DFT results

DFT (r2SCAN) predicts that Ca4RhGa [C2/c] has a Ca–Rh nearest-neighbor distance of 2.94 Å and a Ca–Ga nearest-neighbor distance of 3.18 Å.

DFT (r2SCAN) predicts that tetragonal LaZnSbO [P4/nmm, no. 129] has a total magnetic moment per atom of 0.0 μB/atom.

r²SCAN+rVV10 predicts that amorphous Si76Al24 oxynitride with 18% N (remark: a learned potential made the glass) has a cv (harmonic, 100 K) of 0.237 J/(g K), a cv (harmonic, 150 K) of 0.394 J/(g K), a cv (harmonic, 200 K) of 0.529 J/(g K), a cv (harmonic, 250 K) of 0.643 J/(g K), a cv (harmonic, 300 K) of 0.738 J/(g K) and a cv (harmonic, 400 K) of 0.881 J/(g K).

HSE03 predicts that a neutral Sc-on-Ti antisite in Mg2ScTi3S8 [R-3m] (28-atom cell) has a DOS near EF (about ±0.4 eV) of 0.418 states/eV per atom.

r²SCAN+rVV10 gives monoclinic Ca6S5 [C2/m, no. 12] (at a temperature of 300 K) a lattice thermal conductivity along the a axis of 12 W/(m K), a b-direction phonon thermal conductivity kph of 11 W/(m K) and a κph ∥ c of 12 W/(m K).

DFT (r2SCAN) gives monoclinic IrWO6 [P21/c, no. 14] (at a temperature of 600 K) a cubic anharmonic force as a percentage of the harmonic force at classical thermal displacements of 19, a 4ph percentage of the scattering rate of heat-carrying modes of 14 and a percentage contribution of tunneling to thermal conductivity of 13.

DFT (r2SCAN) gives Ta4Nb4Ru [I4/mmm] an Eliashberg coupling constant λ of 0.79, a share of the total EPC constant due to the three lowest-frequency phonon branches of 26 %, a superconducting critical temperature Tc of 5.5 K, a superconducting critical temperature Tc (anisotropic calculation) of 5.7 K, a Tc (McMillan) of 6.0 K and an Allen–Dynes Tc of 6.2 K.

DFT (r2SCAN) gives monoclinic AuSbO3 [C2/m, no. 12] (remark: without LO-TO splitting) a highest Γ-point phonon frequency of 702 cm^-1.

r²SCAN with HSE06 band edges gives an O-site vacancy (V_O) in hexagonal Ba4Nb2O9 [P63/m, no. 176] (12i site at (0.11, 0.36, 0.61), under the growth conditions most favorable for the defect) (remark: further charges may be stable) a defect formation energy at the valence band maximum (q = +2) of -6.29 eV, a defect formation energy at the valence band maximum (q = +1) of -2.68 eV, a defect formation energy at the valence band maximum (q = 0) of 0.91 eV, a defect formation energy at the valence band maximum (q = -1) of 5.33 eV and a defect formation energy at the valence band maximum (q = -2) of 10.66 eV.

r²SCAN with the coupling to phonons predicts that monoclinic Sc3PdGa3 [C2/m, no. 12] has a Sommerfeld coefficient γ (r2SCAN, SOC-corrected where applicable) of 10.15 mJ/(mol K²).

DFT (r2SCAN) gives cubic Pt7Pd [Fm-3m, no. 225] a bulk resistivity at room temperature of 11 uOhm cm.

r²SCAN+rVV10 gives monoclinic Rb2Ge2S5 [C2/c, no. 15] a square root of the per-axis mean-square displacement (MSD) of Rb at 298 K of 0.180 Å, a square root of the per-axis mean-square displacement (MSD) of Ge at 298 K of 0.136 Å and a square root of the per-axis mean-square displacement (MSD) of S at 298 K of 0.160 Å.

DFT (r2SCAN) gives Y2CoPdGe4 [Amm2] an average Bader volume per Y atom of 16.0 Å³, an average Bader volume per Co atom of 14.3 Å³, an average Bader volume per Pd atom of 20.5 Å³ and an average Bader volume per Ge atom of 20.2 Å³.

DFT (PBEsol) predicts that tetragonal ScHfCoZn [P4mm, no. 99] has a DOS near EF (about ±0.2 eV) of 0.817 states/eV per atom, a mean carrier speed at the Fermi energy of 3.017 10⁵ m/s, a spin polarization around the Fermi energy of -9.90 %, a G_Hill of 47.50 GPa, an E_VRH of 125.4 GPa and a second-order elastic constant C11 of 170.8 GPa.

r²SCAN+U gives monoclinic MnNb2O6 [C2/m, no. 12] an antiferromagnetic transition temperature of 10 K, a mean-field ordering temperature of 14 K, a Weiss temperature of -1.8 K, a spin-wave bandwidth of 2.1 meV, a maximum magnon propagation speed of 0.61 km s⁻¹ and a minimum spin-wave velocity of 0.38 km s⁻¹. Measurements on MnNb2O6 (columbite, Pbcn) find a Néel temperature of 4.4 K (single crystal, magnetoelectric measurement). Measurements on MnNb2O6 (orthorhombic, Pbcn) find a Curie-Weiss temperature of -18 K.

DFT (r2SCAN) gives monoclinic GaSi3C3N [Pm, no. 6] an elastic constant C11 of 539 GPa, an elastic constant C12 of 60.6 GPa, an elastic constant C13 of 66.0 GPa, an elastic constant C22 of 490 GPa, an elastic constant C23 of 113 GPa and an elastic constant C33 of 483 GPa.

r²SCAN+rVV10 gives triclinic CrPS4 [P-1, no. 2] a maximum sphere-projected spin moment of 2.78 μB. Measurements on CrPS4 (C2/m) find an ordered moment of 2.8 μB (for Cr, 3 K, neutron powder diffraction).

DFT (r2SCAN) gives triclinic InPS3Se [P1, no. 1] a static relative permittivity of 9.

DFT (r2SCAN) gives Ti5Nb2Mo5 [C2/m] a bulk modulus B of 181 GPa.

DFT (r2SCAN) predicts that monoclinic NaLa2RuO6 [P21/c, no. 14] has a maximum sphere-projected spin moment of 1.58 μB, a splitting between spin-up and spin-down bands averaged over the top 1 eV of filled states of 0.019 eV, an average spin splitting within 1 eV above the conduction band minimum of 0.009 eV and an energy of the most stable non-altermagnetic spin configuration with respect to the most stable altermagnetic one of -0.1 meV per magnetic atom. Measurements on it find an ordered moment of 1.87 μB (monoclinic double perovskite, for Ru, 4 K, neutron powder diffraction).

r²SCAN+rVV10 gives rhombohedral ScBr3 [R-3, no. 148] an E_f of -2.0 eV/atom. Experimentally, it has a formation enthalpy of -743.1 kJ/mol (298 K).

DD-RSH-CAM predicts that a Li atom occupying a Cd lattice site (Li_Cd) in tetragonal Cd3SiO5 [P4/nmm, no. 129] (Wyck. 4d, x/a = 0, y/b = 0, z/c = 0) (remark: further charges may be stable) has a (1−/0) defect level above the top of the valence band of 2.09 eV and a (1−/0) defect level below the bottom of the conduction band of 1.64 eV.

PET-OMat-S (machine-learned potential) predicts that rhombohedral Rb3K3TeS2Se3 [R3, no. 146] (-1.5% axial strain in the [1-100] direction) has a lowest zone-center optical phonon frequency (negative if imaginary) of 35.73 cm^-1.

DFT (r2SCAN) predicts that orthorhombic WAs2 [Cmc21, no. 36] has an a-axis length of 3.301 Å, a b-axis length of 11.73 Å, a c-axis length of 5.306 Å, a volumetric mass density of 10.78 g/cm^3, a mean nearest-neighbor separation of 2.464 Å and a shortest As–neighbor distance in the first coordination shell of 2.401 Å.